Compound, Space group, System, Method, Remark, Result, experiment
monoclinic Ca3Pt2P4, "C2/m, No. 12", -, r2SCAN, -, optical absorption per unit volume of a small spherical particle in water between 400 and 700 nm 11 μm²/μm³; optical absorption per unit volume of a small spherical particle in water between 700 and 1350 nm 8.0 μm²/μm³, -
Na2ThOs4Si4, I4/mmm, -, r2SCAN, -, weighted surface energy of the Wulff shape 0.60 J/m^2; relative area of the most exposed facet family in the Wulff construction 79 %; Wulff shape flatness 7.15; elongation ratio of the Wulff shape 1; sphericity of the Wulff shape 0.53; formation energy at a particle size of 5 nm -0.341 eV/atom, -
2D heterostructure MgAl2Se4/ZrSSe, -, -, r2SCAN+rVV10, "unreliable, as it has next to no gap", Eb 12.6 meV Å⁻²; interlayer distance 3.54 Å; interface dipole potential step -0.177 eV, -
C4H3CuI2N2, P212121, -, r2SCAN+rVV10, -, electric field gradient Vzz at Cu -4.53 ×10²¹ V/m²; Cu-site field-gradient asymmetry parameter 0.58; magnitude of e²qQ/h at the Cu site 24.1 MHz; highest ν_NQR(Cu) 12.7 MHz, -
monoclinic Sn2P2Se6 (tin selenohypodiphosphate), "P2_1/c, No. 14", "(001) facet, terminated by Se over Sn, from the bulk band edges", r2SCAN+rVV10, -, surface electron affinity χ 4.2 eV, -
orthorhombic Sr6Zn5Ga, "Cmmm, No. 65", -, r2SCAN, -, stiffness coefficient c11 59.0 GPa; stiffness coefficient c12 9.6 GPa; stiffness coefficient c13 17.8 GPa; stiffness coefficient c22 58.1 GPa; stiffness coefficient c23 18.7 GPa; stiffness coefficient c33 50.9 GPa, -
Sr2Co(SeO3)3, P-1, -, r2SCAN+U, -, Bader partial charge averaged over Sr sites 1.70 e; Bader partial charge averaged over Co sites 1.44 e; Bader partial charge averaged over Se sites 2.02 e; Bader partial charge averaged over O sites -1.21 e, -
cubic Ni4AgSe8, "F-43m, No. 216", -, PET-OMat-S (machine-learned potential), -, average volume per atom 21 Å³/atom, -
monoclinic PtCu3Au4, "C2/m, No. 12", -, r2SCAN, -, optical absorption per unit volume of a small spherical particle in water between 400 and 700 nm 22 μm²/μm³; optical absorption per unit volume of a small spherical particle in water between 700 and 1350 nm 4.0 μm²/μm³, -
NaAtBr2, R-3m, -, r2SCAN+rVV10 shifted to the HSE06 gap, -, calculated onset–gap separation (E_onset − E_gap) 1.10 eV; direct optical absorption onset E_onset at 10 μm⁻¹ 3.81 eV; direct absorption coefficient at 589 nm 0.17 per μm; ideal solar cell efficiency for a 0.5 μm thick absorber with direct absorption only 7.9 %, -
paramontroseite vanadium dioxide, -, -1.2% biaxial strain in the (010) plane, HSE12s, -, average volume per atom 10 Å³/atom, unstrained VO2 (Pnma): volume = 11.21 Å³/atom (diffraction)
Ga3BN3As, P3m1, -, SCAN+rVV10, -, average volume per atom 12 Å³/atom, -
cubic Nb6RhSb, "Pm-3, No. 200", -, r2SCAN, -, reflectance at 450 nm 61 %; reflectance at 550 nm 65 %; reflectance at 633 nm 69 %; reflectance at 650 nm 69 %, -
monoclinic Cu8Al2Ge, "C2/m, No. 12", -, r2SCAN, -, Drude plasma frequency 7.02 eV; Fermi-surface rms average of vF 9.46 ×10⁵ m/s; ρλ 9.88 ×10⁻¹⁶ Ω m²; smallest intraband plasma frequency 6.81 eV; Drude plasma energy (maximum over directions) 7.21 eV; product of resistivity and electron mean free path along the most favourable axis 9.59 ×10⁻¹⁶ Ω m², -
spinel Ho2MgSe4, -, at 300 K, r2SCAN+rVV10, -, cubic anharmonic force as a percentage of the harmonic force at classical thermal displacements 20; four-phonon share of heat-carrying phonon scattering in per cent 10; tunnelling contribution as a percentage of thermal conductivity 4, -
tetragonal Ag2CuRu, "I-4m2, No. 119", -, rSCAN, -, magnetization M 0.5 Bohr magnetons per atom, -
LaHfTa3O11, C2, -, r2SCAN, -, electron effective mass me* at 3° to [101] 3.2 m0; electron effective mass me* at 29° from a 7.5 m0; conduction-band effective mass along b 24 m0, -
monoclinic CsTiBr3(20-1) surface, "C2/m, No. 12", "terminated by half a plane of Br over Ti and, on the other side, terminated by half a plane of Br over CsBr", r2SCAN+U+rVV10, -, energy of occupied surface states above the valence band maximum 0.17 eV; mean direction-averaged surface stress (tensile positive) 0.2 N/m, -
triclinic C14H14N4, "P-1, No. 2", -, r2SCAN+rVV10, -, "electron occupation of the 2p subshell per carbon atom 2.8; carbon 2p band centre (filled states only, valence band top at zero) -4.64 eV; electron occupation of the 1s subshell per hydrogen atom 0.7; hydrogen 1s band centre (filled states only, valence band top at zero) -5.25 eV; electron occupation of the 2p subshell per nitrogen atom 3.6; nitrogen 2p band centre (filled states only, valence band top at zero) -2.85 eV", -
InTaF6, R-3m, -, r2SCAN, -, Bader partial charge averaged over In sites 1.00 e; Bader partial charge averaged over Ta sites 3.28 e; Bader partial charge averaged over F sites -0.71 e, -
amorphous B-Si-Al-Ca-O (cation ratio B:Si:Al:Ca = 50:36:8:6), -, -, r2SCAN+rVV10, a learned potential made the glass, mass density (ρ) 2.139 g/cm³; Young's modulus 45.2 GPa; cation coordination number (mean) 3.67; average bond length d_avg 1.612 Å; energy of formation ΔEf -2.80 eV/atom, -
rocksalt germanium monosulfide, "Fm-3m, No. 225", -, r2SCAN+D4, -, K0 66 GPa, "GeS (alpha-SnS type, Pnma): bulk modulus = 40.7 GPa"
tetragonal Ag6GeO4(SO4), "I4_1/amd, No. 141", at 300 K, r2SCAN, -, κL 1.0 W/(m·K); isotopically pure κph 1.0 W/(m·K); lattice thermal conductivity including grain-boundary scattering (100 nm grains) 0.95 W/(m·K); phononic thermal diffusivity 0.44 mm²/s; volumetric heat capacity at constant volume 2.34 MJ/(m³ K), -
tetragonal Ti2ZnSi, "P4/mmm, No. 123", -, PBEsol, -, lowest ω_opt(Γ) (< 0 if imaginary) 137.6 1/cm; phonon-limited basal-plane resistivity at 300 K 13.10 μΩ-cm; phonon resistivity ρph parallel to c at T = 300 K 51.69 μΩ-cm; electron-phonon coupling parameter 0.328; average distance an electron travels between collisions at 300 K 6.122 nm, -